compound	symmetry	method	minimum direct band gap (evGW0) [eV]	measured
spinel CdGa2O4	Fd-3m	evGW0 from PBE	3.93	band gap 3.5 eV (powder, diffuse reflectance)
LiBaSF	#129	evGW0 from r²SCAN	6.00	-